First-principles data

Calculations on SnGe4Si3 in No. 121 with HSE06 yield a calculated VBM–CBM gap of 1.00 eV.
With HSE06, we obtain for Cs2Ce2PuSe6 in No. 12 a calculated VBM–CBM gap of 1.19 eV.
With HISS, we obtain for Fr2AsOF5 in No. 107 (uniaxial strain ε = -1.6% along [110]) a calculated VBM–CBM gap of 6.11 eV.
Calculations on Cd3Zn2Se2S2Te in No. 44 with PBEsol0 yield a calculated VBM–CBM gap of 1.99 eV.
With HSE06, we obtain for Y2NiB4O10 in No. 14 a calculated VBM–CBM gap of 5.25 eV.
Calculations on Ag3PS4 in Pmn21 with SCAN+rVV10 yield a calculated VBM–CBM gap of 1.41 eV. In experiments on it, the optical gap is 2.43 eV (at room temperature, by diffuse reflectance).
Calculations on Zr3Ti3CN2 in No. 157 with BEEF-vdW yield a calculated VBM–CBM gap of 0.00 eV.
With LDA, we obtain for Pb2Hg3S4Se in No. 160 a calculated VBM–CBM gap of 0.00 eV.
With HSE06, we obtain for zinc-blende gallium nitride in No. 216 (uniaxial strain ε = +0.75% along [111]) a calculated VBM–CBM gap of 2.95 eV. When unstrained GaN (zincblende, F-43m) is measured, the band gap is 3.27 eV (direct).
With HSE06, we obtain for CdTh(AsO4)2 in No. 119 a calculated VBM–CBM gap of 5.09 eV.
With HSE06, we obtain for Sr3CrN4 in No. 31 a calculated VBM–CBM gap of 2.46 eV.
With DD-r2SCANH with spin-orbit coupling, we obtain for InGa3Te4 in No. 160 a calculated VBM–CBM gap of 1.06 eV.
Calculations on tetragonal germanium dioxide (uniaxial strain ε = +2% along [001]) with HSE06 yield a calculated VBM–CBM gap of 3.46 eV. Experiment gives unstrained GeO2 (rutile, P42/mnm) a band gap of 4.68 eV (10 K, optical absorption).
Calculations on Sm5DyN6 in C2/m with HSE06 (remark: 4f levels left out) yield a calculated VBM–CBM gap of 0.68 eV.
With r2SCAN50, we obtain for calcium cyanamide (CaCN2) in No. 194 a calculated VBM–CBM gap of 7.46 eV.
Calculations on wurtzite cadmium oxide with HSE06 yield a calculated VBM–CBM gap of 1.11 eV. Experiment gives CdO (phase not stated) a band gap of 0.84 eV (100 K, indirect, thermoreflectance).
Calculations on B3N2As in No. 119 (uniaxial strain ε = +0.75% along [110]) with SCAN yield a calculated VBM–CBM gap of 1.16 eV.
Calculations on CoMo2Ni3GeSi5 in P4mm with PBEsol yield a calculated VBM–CBM gap of 0.00 eV.
With r2SCAN0, we obtain for 2H-molybdenum ditelluride a calculated VBM–CBM gap of 1.92 eV. Experiment gives it a band gap of 1.0 eV (2H).
Calculations on C40H60N2O6 in No. 2 with N12-SX yield a calculated VBM–CBM gap of 1.77 eV. Experimentally, C40H60N2O6 (P-1) has an optical gap of 1.91 eV (film, optical absorption).
Calculations on 2H-WSe2 in P63/mmc (+0.75% biaxial strain in the (0001) plane) with HSE06+D3(BJ) yield a calculated VBM–CBM gap of 1.47 eV. As measured, unstrained WSe2 (layer-type, P63/mmc) has a band gap of 1.2 eV.
Calculations on Fr2CuAsI6 in Fm-3m with HSE06 yield a calculated VBM–CBM gap of 0.52 eV.
With HSE06, we obtain for Y2SiAt2 in R-3m a calculated VBM–CBM gap of 0.46 eV.
With HSEsol, we obtain for barite-type strontium sulfate a calculated VBM–CBM gap of 8.15 eV.
With PBEsol+D3(BJ), we obtain for CuZn3Te4 in No. 215 ((110) plane strained biaxially by +1%) a calculated VBM–CBM gap of 0.00 eV.
With BLYP, we obtain for Zr2AlN in R-3m (on the lattice of Ti2AlN) a calculated VBM–CBM gap of 0.00 eV.
Calculations on K4AuI3 in No. 65 with HSE06 yield a calculated VBM–CBM gap of 3.69 eV.
Calculations on RbCdCl2Br in P4/mmm (+2% uniaxial strain along [001]) with HSE06 yield a calculated VBM–CBM gap of 2.66 eV.
Calculations on CsGaSe3 in No. 9 (+4.5% shear deformation between [100] and [010]) with PBEsol yield a calculated VBM–CBM gap of 1.61 eV. As measured, unstrained CsGaSe3 (monoclinic, one-dimensional chains with diselenide units, P21/c) has a band gap of 2.17 eV (powder, UV/vis diffuse reflectance).
With HSE06, we obtain for magnesium zirconate (MgZrO3) in No. 161 a calculated VBM–CBM gap of 6.47 eV.
Calculations on CrVSe3 in No. 148 with HSE06 yield a calculated VBM–CBM gap of 0.51 eV.
Calculations on Sc4SiPS2 in No. 66 with optB88-vdW yield a calculated VBM–CBM gap of 0.00 eV.